Computed values

crystal & symmetry & case & method & result & observed \\
\hline
B11 TiAu & - & - & PBEsol & lowest optical phonon at the zone centre (negative if imaginary) 105.2 cm⁻¹; mean linear thermal expansion coefficient at 300 K 9.545 10⁻⁶/K; mean Grüneisen parameter at 300 K 1.926; heat capacity at constant pressure at 300 K 48.42 J/(mol K); entropy at 298.15 K 70.34 J/(mol K) & - \\
ordered InP$_{0.8}$As$_{0.2}$ & I$\bar{4}$m2 & - & PBEsol & lowest optical phonon at the zone centre (negative if imaginary) 47.02 cm⁻¹; mean linear thermal expansion coefficient at 300 K 3.842 10⁻⁶/K; mean Grüneisen parameter at 300 K 0.505; heat capacity at constant pressure at 300 K 45.82 J/(mol K); entropy at 298.15 K 68.82 J/(mol K) & - \\
Au1 Pd2 & Immm & - & r2SCAN & lowest optical phonon at the zone centre (negative if imaginary) 97.86 cm⁻¹; mean linear thermal expansion coefficient at 300 K 12.54 10⁻⁶/K; mean Grüneisen parameter at 300 K 2.508; heat capacity at constant pressure at 300 K 76.86 J/(mol K); entropy at 298.15 K 121.35 J/(mol K) & - \\
ordered In$_{0.5}$Al$_{0.5}$N & P3m1 & - & PBEsol & lowest optical phonon at the zone centre (negative if imaginary) 142.9 cm⁻¹; mean linear thermal expansion coefficient at 300 K 3.636 10⁻⁶/K; thermal expansion coefficient across the c axis at 300 K 4.296 10⁻⁶/K; thermal expansion coefficient along the c axis at 300 K 2.315 10⁻⁶/K; mean Grüneisen parameter at 300 K 0.768; heat capacity at constant pressure at 300 K 35.68 J/(mol K) & - \\
Ba2SrSeO6 & Fm-3m & - & r2SCAN & lowest optical phonon at the zone centre (negative if imaginary) 57.79 cm⁻¹; mean linear thermal expansion coefficient at 300 K 10.52 10⁻⁶/K; mean Grüneisen parameter at 300 K 1.657; heat capacity at constant pressure at 300 K 202.0 J/(mol K); entropy at 298.15 K 242.0 J/(mol K) & - \\
Ag3 Ga1 & Pm$\bar{3}$m & - & PET-OMAD-S (machine-learned potential) & lowest optical phonon at the zone centre (negative if imaginary) 90.28 cm⁻¹; mean linear thermal expansion coefficient at 300 K 24.04 10⁻⁶/K; mean Grüneisen parameter at 300 K 2.900; heat capacity at constant pressure at 300 K 103.44 J/(mol K); entropy at 298.15 K 174.96 J/(mol K) & - \\
Mg2FeH6 & Fm-3m & - & PBEsol & lowest optical phonon at the zone centre (negative if imaginary) 222.1 cm⁻¹; mean linear thermal expansion coefficient at 300 K 17.71 10⁻⁶/K; mean Grüneisen parameter at 300 K 1.645; heat capacity at constant pressure at 300 K 107.55 J/(mol K); entropy at 298.15 K 89.109 J/(mol K) & linear thermal expansion coefficient = 19.5 10⁻⁶/K (powder, 295 K, high-temperature X-ray diffraction) \\
PbMgSeTe & R3m & - & PET-OMAD-S (machine-learned potential) & lowest optical phonon at the zone centre (negative if imaginary) 65.22 cm⁻¹; mean linear thermal expansion coefficient at 300 K 18.27 10⁻⁶/K; thermal expansion coefficient across the c axis at 300 K 23.82 10⁻⁶/K; thermal expansion coefficient along the c axis at 300 K 7.164 10⁻⁶/K; mean Grüneisen parameter at 300 K 1.763; heat capacity at constant pressure at 300 K 100.04 J/(mol K) & - \\
Mo6 Pt1 Rh1 & Pm$\bar{3}$ & - & PBEsol & lowest optical phonon at the zone centre (negative if imaginary) 100.1 cm⁻¹; mean linear thermal expansion coefficient at 300 K 6.951 10⁻⁶/K; mean Grüneisen parameter at 300 K 2.238; heat capacity at constant pressure at 300 K 198.00 J/(mol K); entropy at 298.15 K 276.64 J/(mol K) & - \\
Hf1 Mg1 O6 Y2 & R$\bar{3}$ & - & r2SCAN & lowest optical phonon at the zone centre (negative if imaginary) 115.3 cm⁻¹; mean linear thermal expansion coefficient at 300 K -1.763 10⁻⁶/K; mean Grüneisen parameter at 300 K -0.212; heat capacity at constant pressure at 300 K 194.9 J/(mol K); entropy at 298.15 K 199.5 J/(mol K) & - \\
Nb1 W3 & Immm & - & PET-OMAD-S (machine-learned potential) & lowest optical phonon at the zone centre (negative if imaginary) 142.7 cm⁻¹; mean linear thermal expansion coefficient at 300 K 4.944 10⁻⁶/K; mean Grüneisen parameter at 300 K 1.569; heat capacity at constant pressure at 300 K 95.16 J/(mol K); entropy at 298.15 K 131.12 J/(mol K) & - \\
Mo1 Ta1 W1 Zr1 & F$\bar{4}$3m & - & PET-OMAD-S (machine-learned potential) & lowest optical phonon at the zone centre (negative if imaginary) 117.5 cm⁻¹; mean linear thermal expansion coefficient at 300 K 7.666 10⁻⁶/K; mean Grüneisen parameter at 300 K 1.801; heat capacity at constant pressure at 300 K 97.00 J/(mol K); entropy at 298.15 K 148.96 J/(mol K) & - \\
ordered PdS$_{0.5}$Se$_{0.5}$ & P$\bar{4}$m2 & - & PBEsol & lowest optical phonon at the zone centre (negative if imaginary) 98.52 cm⁻¹; mean linear thermal expansion coefficient at 300 K 3.236 10⁻⁶/K; mean Grüneisen parameter at 300 K 0.472; heat capacity at constant pressure at 300 K 45.82 J/(mol K); entropy at 298.15 K 64.52 J/(mol K) & - \\
Ag2 Ba1 S2 & I4/mmm & - & PBEsol & lowest optical phonon at the zone centre (negative if imaginary) 47.11 cm⁻¹; mean linear thermal expansion coefficient at 300 K 23.20 10⁻⁶/K; thermal expansion coefficient across the c axis at 300 K 25.04 10⁻⁶/K; thermal expansion coefficient along the c axis at 300 K 19.51 10⁻⁶/K; mean Grüneisen parameter at 300 K 2.459; heat capacity at constant pressure at 300 K 126.35 J/(mol K) & - \\
Ir1 Pt1 Si2 Zr2 & Pmn2$_1$ & - & PET-OMAD-S (machine-learned potential) & lowest optical phonon at the zone centre (negative if imaginary) 87.44 cm⁻¹; mean linear thermal expansion coefficient at 300 K 8.235 10⁻⁶/K; mean Grüneisen parameter at 300 K 1.941; heat capacity at constant pressure at 300 K 137.52 J/(mol K); entropy at 298.15 K 177.42 J/(mol K) & - \\
chalcopyrite MgSiP$_2$ & - & - & PBEsol & lowest optical phonon at the zone centre (negative if imaginary) 114.7 cm⁻¹; mean linear thermal expansion coefficient at 300 K 1.669 10⁻⁶/K; mean Grüneisen parameter at 300 K 0.221; heat capacity at constant pressure at 300 K 83.44 J/(mol K); entropy at 298.15 K 92.04 J/(mol K) & - \\
Co2 Hf1 Si2 & I4/mmm & under 4 GPa pressure & PBEsol & lowest optical phonon at the zone centre (negative if imaginary) 149.4 cm⁻¹; mean linear thermal expansion coefficient at 300 K 6.870 10⁻⁶/K; mean Grüneisen parameter at 300 K 1.660; heat capacity at constant pressure at 300 K 107.70 J/(mol K); entropy at 298.15 K 118.60 J/(mol K) & - \\
CoAs2 & P21/c & - & r2SCAN & lowest optical phonon at the zone centre (negative if imaginary) 105.2 cm⁻¹; mean linear thermal expansion coefficient at 300 K 7.894 10⁻⁶/K; mean Grüneisen parameter at 300 K 1.369; heat capacity at constant pressure at 300 K 68.46 J/(mol K); entropy at 298.15 K 77.85 J/(mol K) & standard entropy = 92.9 J/(mol K) (298 K) \\
GeHf3O8 & P2/m & - & r2SCAN & lowest optical phonon at the zone centre (negative if imaginary) 89.26 cm⁻¹; heat capacity at constant pressure at 300 K 226.0 J/(mol K); entropy at 298.15 K 230.8 J/(mol K) & - \\
Hf1 Se1 Te1 & F$\bar{4}$3m & - & r2SCAN & lowest optical phonon at the zone centre (negative if imaginary) 48.55 cm⁻¹; mean linear thermal expansion coefficient at 300 K 10.59 10⁻⁶/K; mean Grüneisen parameter at 300 K 0.873; heat capacity at constant pressure at 300 K 73.05 J/(mol K); entropy at 298.15 K 124.11 J/(mol K) & - \\
Cu1 P3 Si2 & Imm2 & - & PBEsol & lowest optical phonon at the zone centre (negative if imaginary) 87.37 cm⁻¹; mean linear thermal expansion coefficient at 300 K 4.251 10⁻⁶/K; mean Grüneisen parameter at 300 K 0.692; heat capacity at constant pressure at 300 K 123.90 J/(mol K); entropy at 298.15 K 132.00 J/(mol K) & - \\
As1 In3 Sb2 & P3m1 & - & PBEsol & lowest optical phonon at the zone centre (negative if imaginary) 31.65 cm⁻¹; mean linear thermal expansion coefficient at 300 K 5.615 10⁻⁶/K; mean Grüneisen parameter at 300 K 0.632; heat capacity at constant pressure at 300 K 145.20 J/(mol K); entropy at 298.15 K 256.80 J/(mol K) & - \\
hexagonal Na3Sb & P63/mmc & - & PBEsol & lowest optical phonon at the zone centre (negative if imaginary) 46.07 cm⁻¹; mean linear thermal expansion coefficient at 300 K 25.45 10⁻⁶/K; thermal expansion coefficient across the c axis at 300 K 30.16 10⁻⁶/K; thermal expansion coefficient along the c axis at 300 K 16.05 10⁻⁶/K; mean Grüneisen parameter at 300 K 1.142; heat capacity at constant pressure at 300 K 99.20 J/(mol K) & - \\
Ag2 Hf1 Mg1 & Fm$\bar{3}$m & - & r2SCAN & lowest optical phonon at the zone centre (negative if imaginary) 97.58 cm⁻¹; mean linear thermal expansion coefficient at 300 K 12.49 10⁻⁶/K; mean Grüneisen parameter at 300 K 1.843; heat capacity at constant pressure at 300 K 99.00 J/(mol K); entropy at 298.15 K 161.88 J/(mol K) & - \\
tetragonal scheelite BiVO4 & I41/a & - & PBEsol & lowest optical phonon at the zone centre (negative if imaginary) 73.28 cm⁻¹; mean linear thermal expansion coefficient at 300 K 11.04 10⁻⁶/K; mean Grüneisen parameter at 300 K 1.782; heat capacity at constant pressure at 300 K 118.32 J/(mol K); entropy at 298.15 K 136.20 J/(mol K) & BiVO4 (monoclinic, C2/c): linear thermal expansion coefficient = 4.664 10⁻⁶/K (ceramic, 298 to 508 K, dilatometry) \\
Cu2 Mg1 Y1 & P6$_3$/mmc & - & r2SCAN & lowest optical phonon at the zone centre (negative if imaginary) 83.37 cm⁻¹; mean linear thermal expansion coefficient at 300 K 15.01 10⁻⁶/K; mean Grüneisen parameter at 300 K 1.588; heat capacity at constant pressure at 300 K 99.00 J/(mol K); entropy at 298.15 K 146.96 J/(mol K) & - \\
Hf1 Pt1 Si1 & P$\bar{6}$2m & - & PET-OMAD-S (machine-learned potential) & lowest optical phonon at the zone centre (negative if imaginary) 65.82 cm⁻¹; mean linear thermal expansion coefficient at 300 K 8.653 10⁻⁶/K; mean Grüneisen parameter at 300 K 1.964; heat capacity at constant pressure at 300 K 70.05 J/(mol K); entropy at 298.15 K 102.66 J/(mol K) & - \\
Be1 Cd1 P4 Si2 & I$\bar{4}$ & - & r2SCAN & lowest optical phonon at the zone centre (negative if imaginary) 109.3 cm⁻¹; mean linear thermal expansion coefficient at 300 K 4.648 10⁻⁶/K; mean Grüneisen parameter at 300 K 0.712; heat capacity at constant pressure at 300 K 162.00 J/(mol K); entropy at 298.15 K 167.36 J/(mol K) & - \\
CaIrO3-type MgGeO$_3$ & - & - & r2SCAN & lowest optical phonon at the zone centre (negative if imaginary) 127.2 cm⁻¹; mean linear thermal expansion coefficient at 300 K 11.76 10⁻⁶/K; mean Grüneisen parameter at 300 K 2.046; heat capacity at constant pressure at 300 K 91.65 J/(mol K); entropy at 298.15 K 76.05 J/(mol K) & MgGeO3 (R-3): linear thermal expansion coefficient = 7.77 10⁻⁶/K (333 K, X-ray powder diffraction); MgGeO3 (phase not stated): standard entropy = 70.5 J/(mol K) (298 K) \\
Ti2MoGa & P4/mmm & - & r2SCAN & lowest optical phonon at the zone centre (negative if imaginary) 167.2 cm⁻¹; mean linear thermal expansion coefficient at 300 K 7.890 10⁻⁶/K; mean Grüneisen parameter at 300 K 1.445; heat capacity at constant pressure at 300 K 94.68 J/(mol K); entropy at 298.15 K 114.60 J/(mol K) & - \\
BaSrSi & F-43m & - & PBEsol & lowest optical phonon at the zone centre (negative if imaginary) 97.57 cm⁻¹; mean linear thermal expansion coefficient at 300 K 14.96 10⁻⁶/K; mean Grüneisen parameter at 300 K 1.084; heat capacity at constant pressure at 300 K 73.83 J/(mol K); entropy at 298.15 K 133.11 J/(mol K) & - \\
Cd2 Mg1 S3 & P$\bar{3}$m1 & - & r2SCAN & lowest optical phonon at the zone centre (negative if imaginary) 78.12 cm⁻¹; mean linear thermal expansion coefficient at 300 K 16.84 10⁻⁶/K; thermal expansion coefficient across the c axis at 300 K 16.57 10⁻⁶/K; thermal expansion coefficient along the c axis at 300 K 17.39 10⁻⁶/K; mean Grüneisen parameter at 300 K 2.067; heat capacity at constant pressure at 300 K 144.90 J/(mol K) & - \\